Calculated properties

* Cd4HgSe5 (space group I-4m2): PBEsol lowest optical phonon at the zone centre (negative if imaginary) 24.00 cm⁻¹, mean lattice thermal conductivity at 300 K 1.991 W/(m K), lattice thermal conductivity across the c axis at 300 K 2.209 W/(m K), mean lattice thermal conductivity at 300 K with a single isotope of each element 2.011 W/(m K)
* Sc3TiSn2N2 (space group P3m1, no. 156): SevenNet-l3i5 (machine-learned potential) bulk modulus 115 GPa
* MgIn2S4 (space group Imma): BEEF-vdW volume 23.1 Å³/atom; vs observed: MgIn2S4 (Fd-3m): volume 21.80 Å³/atom (diffraction)
* Ni2AsSe2 (space group P63/mmc, no. 194): r2SCAN+rVV10 exfoliation energy 31.2 meV/Å², exfoliation energy 70 meV/atom, layer states at Fermi level 0.46 per eV per atom, layer work function 5.36 eV, layer thickness between outermost nuclei 4.84 Å
* LaY3 (space group P63/mmc, no. 194): r2SCAN magnetisation 0.22 T, spin polarisation at Fermi level -3 %
* ZnMo2O7 (space group P21): r2SCAN elastic constant (C46) -0.9 GPa
* ScPdCuAu (space group I-4m2, no. 119): r2SCAN states at the Fermi level 0.38 per eV per atom
* Rb2AgCuBr4Cl2 (space group I4/mmm, no. 139): r2SCAN+U+rVV10 calculated band gap 0.00 eV
* NaInSe2(10-14)/MoSe2(0001) stack: r2SCAN+rVV10 work of separation 0.312 J/m², shortest distance across 3.51 Å, interface dipole -0.0320 eV
* YGa2(0001)/hexagonal BN(0001) stack: r2SCAN+rVV10 shortest distance across 2.76 Å, interface dipole 1.27 eV
* ordered Mg0.75Hg0.25Te (space group P-43m, no. 215), Li_Hg defect: r2SCAN+rVV10 with HSE06 band edges (remark: further charges may be stable) transition level above valence band (0/-1) 0.35 eV, transition level below conduction band (0/-1) 1.64 eV
* KFe(HPO3)2 (space group P63mc, no. 186): HSE06 calculated least direct gap 3.75 eV
* Hf4RhPd3 (space group Pm, no. 6): r2SCAN nearest neighbours (Hf–Rh) 2.68 Å, nearest neighbours (Hf–Pd) 2.72 Å
* BBi (space group P63mc, no. 186): r2SCAN+rVV10 density 8.93 g/cm³, energy above competing phases 765 meV/atom, cohesive energy 3.63 eV/atom
* PbCu2(SeO3)2Br2 (space group Cmcm): r2SCAN+U electrons per atom (filled shells, Se 4p) 2.1, band centre from the valence band top (filled shells, Se 4p) -5.51 eV, electrons per atom (filled shells, Br 4p) 5.5, band centre from the valence band top (filled shells, Br 4p) -1.09 eV, electrons per atom (filled shells, O 2p) 4.9, band centre from the valence band top (filled shells, O 2p) -3.62 eV
* BaPd2Ag3 (space group P6/mmm, no. 191): r2SCAN mean Bader charge (Ba) 1.30 e, mean Bader charge (Pd) -0.43 e, mean Bader charge (Ag) -0.15 e
* Sr2Pt3AuGe4 (space group P-4m2, no. 115), In_Au defect, site fraction 1/4: HSE06 density of states within about 0.4 eV of the Fermi level 0.343 states/eV per atom
* Zr4Al (space group I4/m): HSE06 lowest optical phonon at the zone centre (negative if imaginary) 74.09 cm⁻¹
* K2ScSbTe3S (space group Pm), +2.4% uniaxial strain along [001]: r2SCAN static dielectric constant 21.0
* MgCdGe2As4 (space group I-4), neutral Mg vacancy, Mg-rich: r2SCAN+rVV10 formation energy 3.10 eV
* HfZrPd2Ag2In2 (space group P-4m2, no. 115): r2SCAN colour CIELAB (L*) 70, colour CIELAB (a*) 4, colour CIELAB (b*) 1, colour CIELAB (C*) 4
* Ti2Nb3Zn2 (space group C2/m, no. 12): r2SCAN log moment slope with log volume 2.38, hydrostatic bulk modulus 131 GPa
* tetragonal LiBO2, O_i defect, Δμ at the growth limit of lowest defect ΔH_f: r2SCAN with HSE06 band edges formation energy with Fermi level in mid gap 4.45 eV
* CsBaHfNbO6 (space group F-43m, no. 216): r2SCAN electronic permittivity 5.02, lowest optical vibration at Γ 47 cm⁻¹, highest vibration at Γ, with the longitudinal shift 788 cm⁻¹, mean frequency of the polar vibrations 48 cm⁻¹